compound & symmetry & system & method & remark & result & lab value \\
\hline
C₃H₁₀I₃NO₃Pb & C2 & - & r²SCAN shifted to the HSE06 gap with spin–orbit coupling & - & n(589 nm) nearly ⊥ bc 2.17; principal refractive index at 589 nm (axis inclined 7° to c) 2.26; refractive index n along [010] at λ = 589 nm 2.92 & - \\
YMn₂Ga₂C & P4/mmm & -3% uniaxial deformation along [100] & HSE06 & - & net magnetic moment μ 0.95 μB/atom & - \\
2H-ZnSe & - & -1.5% biaxial strain parallel to (101̄0) & r²SCAN+D4 & - & cell volume per atom 22.1 Å³/atom & unstrained ZnSe (P63mc): volume 22.39 Å³/atom (diffraction) \\
La₃NiIn₅ & P6̄2m & - & r²SCAN & - & bare Drude plasma energy 2.12 eV; lowest of the three principal unscreened plasma energies 1.95 eV; lowest plasmon frequency 11.89 eV; solar absorptance of an opaque sample 44 %; light transmittance τ_v of a 10 nm layer 21 %; spectral width of the indefinite-permittivity range 0.00 eV & - \\
LaZn2Al & Amm2 & - & r²SCAN & - & ΔE_f -0.39 eV/atom & - \\
Ba₂MnZn₂Sb₂O₂ & I4/mmm & - & GGA-PBEsol & - & cell volume per atom 20.5 Å³/atom & - \\
RaLaCrTiO₆ & F4̄3m & - & r²SCAN+U shifted to the HSE06 gap & - & direct absorption onset at α = 10 μm⁻¹ 4.14 eV; α_dir(589 nm) 0.00 per μm; limiting efficiency of a 0.5-micrometre-thick solar cell based on the direct absorption spectrum 0.1 % & - \\
K₂CP₂ & C2/m & - & optB86b-vdW & doubtful & reciprocal of the direction-averaged inverse hole effective mass 1.297 m_e & - \\
Zr2Co2Ni & Immm & -1.6% biaxial strain in the (001) plane & r²SCAN & - & maximum first-shell bond length around cobalt 2.746 Å; lattice strain perpendicular to the (001) planes 1.902 % & - \\
AgHfF5 & Immm & electrons & HSE06 with spin–orbit coupling & - & thermopower at 900 K for a doping level of 1e+18 cm⁻³ -578 μV/K; thermopower at 900 K for a doping level of 1e+19 cm⁻³ -381 μV/K; thermopower at 900 K for a doping level of 1e+20 cm⁻³ -193 μV/K & - \\
(101̄1)-oriented NiAs-type CrSe surface & - & - & r²SCAN+rVV10 & - & surface energy 0.77 J m⁻² & - \\
La₇ScAl₈O₂₄ & Pm3̄m & - & HSE06 & - & calculated band gap in the presence of spin-orbit coupling 4.12 eV & - \\